{"compound": "Mo3Pt5", "space_group": "P4/mmm", "method": "PBEsol+DMFT", "maximum PM-phase persistent d-shell moment [μ_B]": 0.153, "largest instantaneous d-shell magnetic moment [μ_B]": 1.772, "quasiparticle mass enhancement 1/Z": 1.085}
{"compound": "rhombohedral BaAu9In2", "space_group": "R-3m, No. 166", "method": "r2SCAN meta-GGA", "ρλ along the worst axis [×10⁻¹⁶ Ω m²]": 23.7}
{"compound": "trigonal Hf6Si2P", "space_group": "P31m, No. 157", "system": "neutral V(Si) defect, 54-atom cell, from the pure elements", "method": "PET-OMat-S (machine-learned potential)", "E_form [eV]": 3.26}
{"compound": "La5Sn3O", "space_group": "I4/mcm", "system": "(100) surface, ending in La2Sn over LaSnO", "method": "r2SCAN meta-GGA", "E_surf [J m⁻²]": 0.83}
{"compound": "Sc5SeS5", "space_group": "C2/m", "system": "neutral Sc vacancy, site 2a at 0 0 0, Sc-rich", "method": "r2SCAN meta-GGA", "E_form [eV]": 1.56}
{"compound": "Na2MgGeSe4", "space_group": "I-42m", "method": "r2SCAN shifted to the HSE06 gap", "theoretical absorption onset energy minus bandgap [eV]": 0.83, "absorption threshold for vertical transitions at α = 10 μm⁻¹ [eV]": 3.55, "direct optical absorption coefficient α at λ = 589 nm [per μm]": 0.00, "theoretical maximum power conversion efficiency of a 0.5 μm thick solar cell from direct absorption [%]": 2.1}
{"compound": "cubic HfGa7", "space_group": "Fm-3m, No. 225", "method": "r2SCAN meta-GGA", "σ_abs/V for a small spherical nanoparticle in water at λ = 400–700 nm [μm²/μm³]": 7.4, "σ_abs/V for a small spherical nanoparticle in water at λ = 700–1350 nm [μm²/μm³]": 1.3}
{"compound": "orthorhombic Zn5BeSe4Br4", "space_group": "Cmm2, No. 35", "method": "HSE06 hybrid DFT", "theoretical bandgap energy [eV]": 3.34}
{"compound": "tetragonal Li2BaSiSe4", "space_group": "I-42m, No. 121", "measured": "density = 4.16 g/cm³ (tetragonal, calculated from X-ray cell)", "method": "r2SCAN+rVV10", "energy above the hull (EAH) [meV per atom]": 0.0, "cohesive energy [eV/atom]": 4.06, "volumetric mass density [g/cm³]": 4.14}
{"compound": "α-YSF", "system": "Mg(Y) defect", "method": "r2SCAN with HSE06 band edges", "remark": "further charges may be stable", "acceptor ionization energy (0/1-) [eV]": 0.53, "(0/1-) level's depth below the conduction band minimum [eV]": 1.76}
{"compound": "orthorhombic LaYO3", "method": "HSE06 hybrid DFT", "theoretical direct gap E_g^dir [eV]": 6.33, "theoretical E_g^SOC [eV]": 6.31}
{"compound": "tetragonal ZrBi4", "space_group": "I-42m, No. 121", "method": "r2SCAN+rVV10", "absorptive part of the interband relative permittivity at 0.5 eV": 57, "absorptive part of the interband relative permittivity at 0.75 eV": 54, "absorptive part of the interband relative permittivity at 1 eV": 41, "absorptive part of the interband relative permittivity at 1.25 eV": 43, "absorptive part of the interband relative permittivity at 1.5 eV": 36, "absorptive part of the interband relative permittivity at 2 eV": 26}
{"compound": "RbTlCoBr4", "space_group": "P21/m", "method": "r2SCAN+U+rVV10", "V/N [Å³ per atom]": 32.9}
{"compound": "monoclinic RbHgF2Br", "space_group": "P2_1/m, No. 11", "system": "(110) facet, 3.9 Å film", "method": "DFT-LDA", "E_vac − E_VBM [eV]": 6.81}
{"compound": "trigonal CaZn2Sb2", "space_group": "P-3m1, No. 164", "system": "(10-12) facet", "method": "r2SCAN meta-GGA", "E_surf [J m⁻²]": 0.48}
{"compound": "tetragonal Ba4MgZn", "space_group": "P4/mmm, No. 123", "method": "r2SCAN meta-GGA", "5d-projected local density of states at the Fermi level per eV per barium atom": 1.00, "3d-projected local density of states at the Fermi level per eV per zinc atom": 0.007}
{"compound": "rhombohedral Sc2NbC2", "space_group": "R-3m, No. 166", "method": "r2SCAN meta-GGA", "ρλ along the worst axis [×10⁻¹⁶ Ω m²]": 55.3}
{"compound": "hexagonal FrCrF4", "space_group": "P-62m, No. 189", "method": "HSE06 hybrid DFT", "largest absolute integrated magnetization in any Cr atomic sphere [μ_B]": 2.38}
{"compound": "monoclinic U2Os3Si5", "space_group": "C2/c, No. 15", "method": "r2SCAN meta-GGA", "enthalpy of formation [eV/atom]": -0.62}
{"compound": "tetragonal BeCdGeO4", "space_group": "I-4, No. 82", "method": "r2SCAN meta-GGA", "electron effective mass [mₑ]": 0.34}
{"compound": "orthorhombic Ca3In2Ga", "space_group": "Cmmm, No. 65", "method": "BEEF-vdW", "theoretical bandgap energy [eV]": 0.00}
{"compound": "orthorhombic BaRu2Ga3", "space_group": "Cmcm, No. 63", "system": "99Ru Mössbauer resonance", "method": "r2SCAN meta-GGA", "isomer shift at Ru nuclei with respect to a metallic Ru absorber [mm/s]": -0.40, "e²qQ for Ru [mm/s]": -0.73, "electric field gradient V_zz at Ru [×10²¹ V/m²]": -9.48, "Ru-site field-gradient asymmetry parameter": 0.39}
{"compound": "tetragonal MgAu8", "space_group": "I4/mmm, No. 139", "method": "r2SCAN meta-GGA", "enthalpy of formation [eV/atom]": -0.18}
{"compound": "4H-SiC", "space_group": "P63mc", "system": "Fe on Si's site, site 2b at 1/3 2/3 0.25, in the growth that favours it most", "method": "r2SCAN with HSE06 band edges", "defect formation energy ΔH_D,q (q = +2, E_F = E_V) [eV]": 2.03, "defect formation energy ΔH_D,q (q = +1, E_F = E_V) [eV]": 2.38, "defect formation energy ΔH_D,q (q = 0, E_F = E_V) [eV]": 3.30, "defect formation energy ΔH_D,q (q = -1, E_F = E_V) [eV]": 4.73, "defect formation energy ΔH_D,q (q = -2, E_F = E_V) [eV]": 7.86}
{"compound": "hexagonal ZrMn2", "space_group": "P6_3/mmc, No. 194", "method": "r2SCAN meta-GGA", "rigidity modulus [GPa]": 80, "Young's modulus (Y) [GPa]": 182}
{"compound": "trigonal BiGaTeO6", "space_group": "P312, No. 149", "method": "r2SCAN meta-GGA", "square root of the c-axis mean-square displacement (MSD) of O at 298 K [Å]": 0.087, "298 K rms displacement ⟨u_⊥c²⟩^(1/2) of oxygen atoms [Å]": 0.081}
{"compound": "orthorhombic NaPdNp2Se4", "space_group": "Cmcm, No. 63", "method": "r2SCAN meta-GGA", "average volume of sodium atoms by Bader partitioning [Å^3]": 10.7, "average volume of palladium atoms by Bader partitioning [Å^3]": 21.0, "average volume of neptunium atoms by Bader partitioning [Å^3]": 21.2, "average volume of selenium atoms by Bader partitioning [Å^3]": 32.8}
{"compound": "orthorhombic Cu2RhS4", "space_group": "Imma, No. 74", "method": "r2SCAN meta-GGA", "enthalpy of formation [eV/atom]": -0.35}
{"compound": "orthorhombic TiSi", "space_group": "Cmcm, No. 63", "measured": "TiSi (Pnma): formation enthalpy = -143 kJ/mol (mass spectrometry)", "method": "r2SCAN meta-GGA", "enthalpy of formation [eV/atom]": -0.79}
{"compound": "rhombohedral Zr4CuC2N", "space_group": "R-3m, No. 166", "system": "(01-15) facet", "method": "r2SCAN meta-GGA", "remark": "perhaps lowered by a distortion", "E_surf [J m⁻²]": 1.67}
{"compound": "tetragonal Sn2SeTe", "space_group": "P4/mmm, No. 123", "system": "on the lattice of Ge2SeTe", "method": "r2SCAN meta-GGA", "remark": "without LO-TO splitting", "maximum zone-center phonon frequency (no LO-TO splitting) [cm⁻¹]": 161}
{"compound": "trigonal SrNi2F6", "space_group": "P-31m, No. 162", "system": "(11-20) facet, terminated by 2 F, with F beneath, from the bulk band edges", "method": "HSE06 hybrid DFT", "E_vac − E_VBM [eV]": 8.49}